Fe2P (P321, 9 atoms per cell, diffraction) by measurement -> unit cell volume 102.4 Å³, or 11.38 Å³ per atom